PBE gives SnS2O7 (No. 5) a computed bandgap of 4.5 eV. evGW0 predicts that strontium orthoarsenate (Sr3(AsO4)2) (No. 166) has a computed bandgap of 7.7 eV. DD-r²SCANH with spin-orbit coupling gives RuPSe (No. 14) a computed bandgap of 1.7 eV. HSE06 predicts that BeGeS3 (No. 4) has a computed bandgap of 3.2 eV. PBE gives PtS (P42/mmc) (+1% uniaxial strain along [001]) a computed bandgap of 0.1 eV. Experimentally, unstrained PtS (P42/mmc) has a band gap of 0.64 eV (thermal gap). r²SCAN+rVV10 gives chalcopyrite cadmium germanium arsenide (No. 122) a computed bandgap of 0.2 eV. Experiment gives it a band gap of 0.53 eV (chalcopyrite, 298 K). r²SCAN gives LaAgAs2 (No. 62) a computed bandgap of 0.0 eV. Measurements on LaAgAs2 (Pbcm) find a band gap of 0 eV (a metal, no gap). vdW-DF-cx predicts that Zr3TiN4 (No. 221) has a computed bandgap of 0.0 eV. HSE06 gives CrSeCl (F-43m) a computed bandgap of 2.2 eV. PW91 predicts that GaAl3As4 (No. 156) has a computed bandgap of 1.1 eV. Measurements on Ga0.25Al0.75As (alloy, F-43m) find a band gap of 2.0 eV (300 K, indirect, Schottky barrier photoresponse). HSEsol predicts that Cs2ZrSe3 (Cmcm) has a computed bandgap of 2.1 eV. r²SCAN+rVV10 predicts that Ca5B3C3N3 (No. 160) has a computed bandgap of 0.0 eV. r²SCAN gives BeGa2O4 (No. 11) a computed bandgap of 3.5 eV. HSE06 with spin-orbit coupling predicts that LiAuS (Cmme) has a computed bandgap of 1.9 eV. HSE06 gives Ba2YPaO6 (R-3) a computed bandgap of 5.5 eV. HSE06 predicts that Ag2BaS2 (No. 164) has a computed bandgap of 2.0 eV. PBE gives TiCd (P4/nmm) a computed bandgap of 0.0 eV. HSE06 gives SrCaO2 (No. 141) a computed bandgap of 5.0 eV. HSE06 predicts that Mg2ZrI6 (No. 156) has a computed bandgap of 1.2 eV. HSE06+D3 predicts that HgZnCl4 (No. 112) has a computed bandgap of 3.9 eV. HSE06 predicts that W2O3(BO3)2 (No. 7) has a computed bandgap of 3.9 eV. r²SCAN+rVV10 gives Li4TeI2 (No. 166) a computed bandgap of 3.7 eV. HSE06@PBE gives strontium zirconium oxide (SrZrO3) (No. 62) (under biaxial strain of +2.25% in the (001) plane) a computed bandgap of 5.5 eV. r²SCAN predicts that RbCrMo2O8 (No. 147) has a computed bandgap of 2.5 eV. LDA predicts that the (11-20) face of copper gallium disulfide (CuGaS2) (No. 156) (7.5 Å thick film) has a computed bandgap of 1.0 eV. Experiment gives bulk CuGaS2 (I-42d) a band gap of 2.49 eV. r²SCAN+U gives vanadyl molybdate (VMoO5) (No. 129) a computed bandgap of 1.8 eV. Measurements on VMoO5 (P4/n) find an optical gap of 0.9 eV (direct allowed extrapolation, lower of two edges, photoacoustic spectroscopy). PBEsol predicts that Mg2ZnO3 (No. 164) (under biaxial strain of +1.2% in the (0001) plane) has a computed bandgap of 2.9 eV. DD-r²SCANH with spin-orbit coupling gives rubidium calcium bromide (RbCaBr3) (No. 62) a computed bandgap of 7.5 eV. r²SCAN predicts that Ba2SrUO6 (No. 148) has a computed bandgap of 2.5 eV. PBE0@PBE gives Mg2SnGeO6 (No. 146) a computed bandgap of 5.3 eV. HSE06 gives LiIn2SbO6 (No. 31) a computed bandgap of 3.6 eV. HSE06@PBE predicts that CdCl2-type cadmium(II) bromide (+1.5% [11-20] uniaxial strain) has a computed bandgap of 3.8 eV. In the lab, unstrained CdBr2 (R-3m) shows a band gap of 4.47 eV.